{"formula": "tetragonal Ru₄Ir₅", "sg": "No. 139", "xc": "r²SCAN", "energy above hull (E_hull) [meV atom⁻¹]": 27, "E_coh [eV per atom]": 6.78, "total DOS at the Fermi energy [per eV per atom]": 0.87, "unenhanced Sommerfeld coefficient γ [mJ/(mol K²)]": 18.45, "D_calc [g/cm3]": 18.14, "spin-orbit-corrected formation energy per atom [eV per atom]": -0.032}
{"formula": "tetragonal CaRuIn₅", "sg": "No. 123", "xc": "r²SCAN", "energy above hull (E_hull) [meV atom⁻¹]": 79, "E_coh [eV per atom]": 3.22, "total DOS at the Fermi energy [per eV per atom]": 0.46, "unenhanced Sommerfeld coefficient γ [mJ/(mol K²)]": 7.56, "D_calc [g/cm3]": 7.28}
{"formula": "monoclinic BaPd₂SnSb(010) surface", "sg": "No. 11", "case": "film 7.0 angstroms in thickness", "xc": "PBEsol+DMFT", "electronic heat capacity coefficient [mJ/(mol K²)]": 7.770}
{"formula": "triclinic pentavanadium octasulfide (V5S8)", "sg": "No. 2", "xc": "r²SCAN", "energy above hull (E_hull) [meV atom⁻¹]": 26, "E_coh [eV per atom]": 4.79, "total DOS at the Fermi energy [per eV per atom]": 0.28, "unenhanced Sommerfeld coefficient γ [mJ/(mol K²)]": 8.7, "D_calc [g/cm3]": 3.75, "experiment": "V5S8 (C2/m): density = 3.9 g/cm³ (single crystal, F2/m setting, measured density)"}
{"formula": "rhombohedral SrBi₂Se₄", "sg": "No. 166", "xc": "r2SCAN+rVV10", "phonon entropy S_ph(50 K) [J/(mol K)]": 53.2, "phonon entropy S_ph(100 K) [J/(mol K)]": 133.7, "phonon entropy S_ph(200 K) [J/(mol K)]": 241.5, "phonon entropy S_ph(298 K) [J/(mol K)]": 308.7, "phonon entropy S_ph(600 K) [J/(mol K)]": 429.1, "phonon entropy S_ph(1000 K) [J/(mol K)]": 517.3}
{"formula": "orthorhombic Ge₂N₂O", "sg": "No. 36", "xc": "GGA-PBEsol", "lowest Γ-point phonon frequency excluding acoustic modes (imaginary reported as negative) [cm-1]": 136.3, "average linear thermal expansion coefficient at 300 K [×10⁻⁶ K⁻¹]": 3.920, "thermodynamic Grüneisen parameter γ_th at 300 K": 0.452, "C_p(300 K) [J/(mol K)]": 85.20, "S_298.15 [J/(mol K)]": 84.00}
{"formula": "BaCa2Cu2Ge2", "sg": "R-3m", "xc": "r²SCAN", "energy above hull (E_hull) [meV atom⁻¹]": 60, "E_coh [eV per atom]": 3.58, "total DOS at the Fermi energy [per eV per atom]": 0.23, "unenhanced Sommerfeld coefficient γ [mJ/(mol K²)]": 3.78, "D_calc [g/cm3]": 4.72}
{"formula": "As–Te–S glass (8 at.% As, 60 at.% Te and 32 at.% S)", "xc": "r2SCAN+rVV10", "remark": "a learned potential made the glass", "S_vib(300 K) [k_B per atom]": 5.39, "zero-point energy per atom [meV atom⁻¹]": 24.5}
{"formula": "cubic Ni₇Mg", "sg": "No. 225", "case": "+1% (001) biaxial strain, out-of-plane dimension fixed", "xc": "PBEsol+DMFT", "electronic heat capacity coefficient [mJ/(mol K²)]": 113.12}
{"formula": "tetragonal Hf₃Zr₃Ru₄Ir₂", "sg": "No. 123", "xc": "PBEsol+DMFT", "electronic heat capacity coefficient [mJ/(mol K²)]": 14.41}
{"formula": "amorphous Ga34In33Zn33 oxide", "xc": "r2SCAN+rVV10", "remark": "a learned potential made the glass", "S_vib(300 K) [k_B per atom]": 2.62, "zero-point energy per atom [meV atom⁻¹]": 63.0}
{"formula": "cubic La₆Mg₂₃N", "sg": "No. 225", "xc": "r²SCAN", "energy above hull (E_hull) [meV atom⁻¹]": 0.0, "E_coh [eV per atom]": 2.48, "total DOS at the Fermi energy [per eV per atom]": 0.61, "unenhanced Sommerfeld coefficient γ [mJ/(mol K²)]": 43.2, "D_calc [g/cm3]": 3.07}
{"formula": "orthorhombic Hf₂FeSi", "sg": "No. 63", "xc": "r²SCAN", "energy above hull (E_hull) [meV atom⁻¹]": 127, "E_coh [eV per atom]": 6.02, "total DOS at the Fermi energy [per eV per atom]": 0.45, "unenhanced Sommerfeld coefficient γ [mJ/(mol K²)]": 4.28, "D_calc [g/cm3]": 11.15, "spin-orbit-corrected formation energy per atom [eV per atom]": -0.515}
{"formula": "tetragonal KAmSe₄", "sg": "No. 125", "xc": "r2SCAN+rVV10", "phonon entropy S_ph(50 K) [J/(mol K)]": 39.0, "phonon entropy S_ph(100 K) [J/(mol K)]": 104.4, "phonon entropy S_ph(200 K) [J/(mol K)]": 193.8, "phonon entropy S_ph(298 K) [J/(mol K)]": 250.8, "phonon entropy S_ph(600 K) [J/(mol K)]": 353.4, "phonon entropy S_ph(1000 K) [J/(mol K)]": 429.6}
{"formula": "tetragonal CuMg₂GeSe₄", "sg": "No. 121", "xc": "r2SCAN+rVV10", "energy above hull (E_hull) [meV atom⁻¹]": 132, "E_coh [eV per atom]": 3.58, "total DOS at the Fermi energy [per eV per atom]": 0.41, "unenhanced Sommerfeld coefficient γ [mJ/(mol K²)]": 7.84, "D_calc [g/cm3]": 4.20}
{"formula": "Be2PN3", "sg": "Cmc21", "xc": "r²SCAN", "average linear thermal expansion coefficient at 300 K [×10⁻⁶ K⁻¹]": 3.753, "thermodynamic Grüneisen parameter γ_th at 300 K": 0.997, "C_p(300 K) [J/(mol K)]": 73.68, "S_298.15 [J/(mol K)]": 38.712, "experiment": "linear thermal expansion coefficient = 6.57 10⁻⁶/K (323 to 1173 K, high-temperature powder X-ray diffraction)"}
{"formula": "rhombohedral Rh₃Cu₂", "sg": "No. 166", "xc": "PBEsol+DMFT", "electronic heat capacity coefficient [mJ/(mol K²)]": 15.950}
{"formula": "orthorhombic caesium molybdate (Cs2MoO4)", "xc": "r²SCAN", "phonon entropy S_ph(50 K) [J/(mol K)]": 56.7, "phonon entropy S_ph(100 K) [J/(mol K)]": 116.9, "phonon entropy S_ph(200 K) [J/(mol K)]": 196.0, "phonon entropy S_ph(298 K) [J/(mol K)]": 249.9, "phonon entropy S_ph(600 K) [J/(mol K)]": 357.7, "phonon entropy S_ph(1000 K) [J/(mol K)]": 442.4, "experiment": "standard entropy = 248.32 J/(mol K)"}
{"formula": "trigonal CuBeAlO₃", "sg": "No. 156", "xc": "r2SCAN, harmonic", "r2SCAN first phonon gap ω_top/ω_bottom (no gap = 1)": 1, "r2SCAN-calculated energy of zero-point motion [meV atom⁻¹]": 90.1, "entropy of lattice vibrations at 298 K at the r2SCAN level [J/(mol K)]": 76.8}
{"formula": "monoclinic YMoAlC", "sg": "No. 15", "xc": "PET-MAD, harmonic, on a structure that the potential relaxed and DFT didn't", "ω_upper/ω_lower of the lowest phonon gap (MLIP, 1 if none)": 1.05, "ZPE (MLIP) [meV atom⁻¹]": 48.3, "vibrational entropy at 298 K by a learned potential [J/(mol K)]": 99.6}
{"formula": "hexagonal AuRhO₂", "sg": "No. 194", "xc": "r²SCAN", "phonon entropy S_ph(50 K) [J/(mol K)]": 9.6, "phonon entropy S_ph(100 K) [J/(mol K)]": 27.6, "phonon entropy S_ph(200 K) [J/(mol K)]": 59.6, "phonon entropy S_ph(298 K) [J/(mol K)]": 86.4, "phonon entropy S_ph(600 K) [J/(mol K)]": 146.4, "phonon entropy S_ph(1000 K) [J/(mol K)]": 194.8}
{"formula": "rhombohedral lithium hexafluoroniobate (LiNbF6)", "sg": "No. 148", "xc": "r²SCAN", "C_V at 50 K [J/(mol K)]": 38.4, "C_V at 100 K [J/(mol K)]": 84.8, "C_V at 200 K [J/(mol K)]": 136.8, "C_V at 298 K [J/(mol K)]": 162.4, "C_V at 600 K [J/(mol K)]": 188.0, "C_V at 1000 K [J/(mol K)]": 195.2}
{"formula": "tetragonal Ta₃Mn", "sg": "No. 123", "xc": "PBEsol+DMFT", "electronic heat capacity coefficient [mJ/(mol K²)]": 6.764}
{"formula": "tetragonal diiron arsenide (Fe2As)", "sg": "No. 129", "xc": "r²SCAN", "phonon entropy S_ph(50 K) [J/(mol K)]": 8.1, "phonon entropy S_ph(100 K) [J/(mol K)]": 30.6, "phonon entropy S_ph(200 K) [J/(mol K)]": 70.2, "phonon entropy S_ph(298 K) [J/(mol K)]": 97.2, "phonon entropy S_ph(600 K) [J/(mol K)]": 147.9, "phonon entropy S_ph(1000 K) [J/(mol K)]": 185.7}
{"formula": "hexagonal La₆IrTe₂", "sg": "No. 189", "xc": "r2SCAN+rVV10", "energy above hull (E_hull) [meV atom⁻¹]": 12, "E_coh [eV per atom]": 5.26, "total DOS at the Fermi energy [per eV per atom]": 0.70, "unenhanced Sommerfeld coefficient γ [mJ/(mol K²)]": 14.94, "D_calc [g/cm3]": 7.77, "spin-orbit-corrected formation energy per atom [eV per atom]": -1.027}
{"formula": "orthorhombic Hf₂Nb₂C₃N", "sg": "No. 47", "xc": "PET-OMAD-S (machine-learned potential)", "lowest Γ-point phonon frequency excluding acoustic modes (imaginary reported as negative) [cm-1]": 123.1, "average linear thermal expansion coefficient at 300 K [×10⁻⁶ K⁻¹]": 6.211, "thermodynamic Grüneisen parameter γ_th at 300 K": 1.735, "C_p(300 K) [J/(mol K)]": 152.72, "S_298.15 [J/(mol K)]": 157.12}
{"formula": "defect pyrochlore CsFe₂F₆", "sg": "No. 62", "xc": "r2SCAN+U", "C_V at 50 K [J/(mol K)]": 54.9, "C_V at 100 K [J/(mol K)]": 108.9, "C_V at 200 K [J/(mol K)]": 170.1, "C_V at 298 K [J/(mol K)]": 194.4, "C_V at 600 K [J/(mol K)]": 216.0, "C_V at 1000 K [J/(mol K)]": 221.4}
{"formula": "SiZnZrOx glass (Si:Zn:Zr = 64:23:13)", "xc": "r2SCAN+rVV10", "remark": "a learned potential made the glass", "S_vib(300 K) [k_B per atom]": 2.00, "zero-point energy per atom [meV atom⁻¹]": 91.4}
{"formula": "La3Pt2Au4", "sg": "C2/m", "xc": "r²SCAN", "energy above hull (E_hull) [meV atom⁻¹]": 15, "E_coh [eV per atom]": 5.07, "total DOS at the Fermi energy [per eV per atom]": 0.54, "unenhanced Sommerfeld coefficient γ [mJ/(mol K²)]": 11.43, "D_calc [g/cm3]": 12.4, "spin-orbit-corrected formation energy per atom [eV per atom]": -0.961}
{"formula": "Sc3CoGa", "sg": "Fmmm", "xc": "r²SCAN", "energy above hull (E_hull) [meV atom⁻¹]": 127, "E_coh [eV per atom]": 4.27, "total DOS at the Fermi energy [per eV per atom]": 0.74, "unenhanced Sommerfeld coefficient γ [mJ/(mol K²)]": 8.75, "D_calc [g/cm3]": 4.65}
{"formula": "tetragonal KAuO", "sg": "No. 139", "xc": "r2SCAN, harmonic", "r2SCAN first phonon gap ω_top/ω_bottom (no gap = 1)": 1.18, "r2SCAN-calculated energy of zero-point motion [meV atom⁻¹]": 39.8, "entropy of lattice vibrations at 298 K at the r2SCAN level [J/(mol K)]": 102.9}
{"formula": "trigonal BaCu₂GeS₄", "sg": "No. 152", "xc": "r²SCAN", "C_V at 50 K [J/(mol K)]": 59.2, "C_V at 100 K [J/(mol K)]": 117.6, "C_V at 200 K [J/(mol K)]": 167.2, "C_V at 298 K [J/(mol K)]": 183.2, "C_V at 600 K [J/(mol K)]": 195.2, "C_V at 1000 K [J/(mol K)]": 197.6}